We ran r2SCAN with hybrid band edges on a-BeO₀.₆₁N₀.₂₆/4H-SiC (remark: a learned potential made the glass) and found that its hole tunneling barrier is 1.789 eV.
We ran r2SCAN on Ag1 F4 Hg1 (space group I4/mcm) and found that its averaged Ag self-IFC is 213 N/m, its averaged Hg self-IFC is 128 N/m and its averaged F self-IFC is 83 N/m.
When Br13 Cu2 (space group P-1) is calculated with r2SCAN+rVV10, the avg. Bader vol. (Cu) is 14.5 Å³ and the avg. Bader vol. (Br) is 32.9 Å³.
When Hf2 N6 Ta1 Ti3 (space group C2/m) is calculated with r2SCAN, the C_abs/V of a small sphere in water (400–700 nm) is 49 μm²/μm³ and the C_abs/V of a small sphere in water (700–1350 nm) is 1.5 μm²/μm³.
When holes in the valence band of As3 Mg2 Sr2 (space group C2/m) is calculated with r2SCAN+SOC (remark: The undoped crystal's own electrons and holes change the coefficient by 10 μV/K or more up to 10¹⁸ per cm³ at 600 K and up to 10¹⁹ at 900 K, and the second set's often at heavier doping and lower temperature too. Those values hang on the gap, and on giving electrons and holes the same relaxation time. r2SCAN usually makes a gap too narrow. HSE06 gives these bands a gap of 1.00 eV), the Seebeck coefficient S at room temperature and doping concentration 1e+18 cm⁻³ is 495 μV K⁻¹, the Seebeck coefficient S at room temperature and doping concentration 1e+19 cm⁻³ is 300 μV K⁻¹, the Seebeck coefficient S at room temperature and doping concentration 1e+20 cm⁻³ is 126 μV K⁻¹ and the Seebeck coefficient S at room temperature and doping concentration 1e+21 cm⁻³ is 8 μV K⁻¹.
When C16H12O2S2 (space group P21/c) is calculated with r2SCAN+rVV10, the electron effective mass is 3.40 m0.
When ZrTi2PdO (space group I4/mcm) is calculated with r2SCAN, the mean atomic volume is 14.7 A^3/atom.
We ran r2SCAN+rVV10 on the cubic KHgF₃(100)/cubic KCl(100) interface and found that its interface separation energy is 0.829 J m-2, its minimum interfacial distance is 2.60 angstrom and its interfacial dipole is 0.208 eV.
We ran LDA on Au4 V1 (space group I4/m) (uud spin arrangement) and found that its DOS within ~0.4 eV of EF is 0.791 states/eV per atom, its spin polarisation near the Fermi level is 24.27 %, its highest spin magnetic moment among all atomic sites is 1.744 μB and its total energy difference ΔE relative to the FM-initialised state is -11.85 meV per V atom. In experiments on Au4 V1 (I4/m), the ordered moment is 1 μB (for V, pulsed-field magnetization).
When Ge1 O1 Sc1 (space group P4/nmm) is calculated with r2SCAN, the mean atomic volume is 15.6 A^3/atom.
When Cs1 F6 Os1 (space group R-3) is calculated with r2SCAN, the net magnetic moment μ is 0.00 μ_B/atom.
We ran PBEsol0 on C1 Hg1 N2 (space group R-3m) and found that its lowest optical phonon frequency at Γ (imaginary shown as negative) is 138.0 1/cm.